According to PBEsol+DMFT, Cr3Si-type triniobium aluminide (Nb3Al) has a γ_el of 19.016 mJ/(mol K²). Measurements on it find a Sommerfeld coefficient of 31.808 mJ/(mol K²) (solid-state reacted powder, not annealed).
At the PBEsol+DMFT level, RuTi₃ (#71) shows a γ_el of 12.736 mJ/(mol K²).
At the PBEsol+DMFT level, NbC (niobium carbide) (#187) shows a γ_el of 4.312 mJ/(mol K²). Measurements on NbC (Fm-3m) find a Sommerfeld coefficient of 3 mJ/(mol K²) (from the normal state's heat capacity, on a pressed powder).
At the PBEsol+DMFT level, COTi₄ (#10) shows a γ_el of 17.880 mJ/(mol K²).
According to PBEsol+DMFT, VPd6Au2 (C2/m) (+4.5% shear strain between [001] and [010]) has a γ_el of 43.443 mJ/(mol K²).
According to PBEsol+DMFT, B₂CoCr₂ (#127) has a γ_el of 25.270 mJ/(mol K²).
According to PBEsol+DMFT, CrS₂ (chromium disulfide) (#164) has a γ_el of 6.609 mJ/(mol K²).
According to PBEsol+DMFT, InTiZnGa (Pmmm) has a γ_el of 3.452 mJ/(mol K²).
According to PBEsol+DMFT, Al₂Fe₃ (#43) has a γ_el of 62.20 mJ/(mol K²).
At the PBEsol+DMFT level, MnNi₄PtRu₂ (#123) (on the lattice of MnCo2PtNi4) shows a γ_el of 48.784 mJ/(mol K²).
At the PBEsol+DMFT level, ordered Mo₀.₅W₀.₅Ge₂ (#65) (1 + 1 superlattice) shows a γ_el of 1.590 mJ/(mol K²).
According to PBEsol+DMFT, the (110) face of SnV₂ (#139) (4.6 Å film) has a γ_el of 31.32 mJ/(mol K²).
At the PBEsol+DMFT level, Be₅Fe (#216) (remark: doubtful: differences from other cells or methods may come from unequal k-meshes, smearings or other settings) shows a γ_el of 26.544 mJ/(mol K²).
According to PBEsol+DMFT, As₂IrRuSc (#22) has a γ_el of 5.410 mJ/(mol K²).
According to PBEsol+DMFT, Fe2SnSi (P4/mmm) has a γ_el of 5.600 mJ/(mol K²).
According to PBEsol+DMFT, V3O4Se2 (P3m1) has a γ_el of 47.187 mJ/(mol K²).
According to PBEsol+DMFT, Ni₂Te₃ (#166) (at 4.5 GPa) (remark: doubtful: the run may have ended in a false, metastable or unconverged electronic or spin state) has a γ_el of 4.975 mJ/(mol K²).
According to PBEsol+DMFT, TiTe₂ (titanium ditelluride) (#227) has a γ_el of 1.764 mJ/(mol K²).
According to PBEsol+DMFT, RhO₂ (rhodium dioxide) (#166) has a γ_el of 10.833 mJ/(mol K²).
At the PBEsol+DMFT level, AsCaFePRh (#44) (+2.25% shear strain between [010] and [001]) shows a γ_el of 8.140 mJ/(mol K²).
According to PBEsol+DMFT, the (112̄0) face of O₆RuTeTl (#149) (5.3 Å film) has a γ_el of 9.981 mJ/(mol K²).
At the PBEsol+DMFT level, C₂Mn₂Y (#139) (on the lattice of YMn2B2) shows a γ_el of 18.830 mJ/(mol K²).
According to PBEsol+DMFT, AuNi₅Sn₆ (#148) (-2.25% biaxial strain in the (0001) plane, other dimensions held) has a γ_el of 14.58 mJ/(mol K²).
According to PBEsol+DMFT, FeCo5 (P-62m) has a γ_el of 66.60 mJ/(mol K²).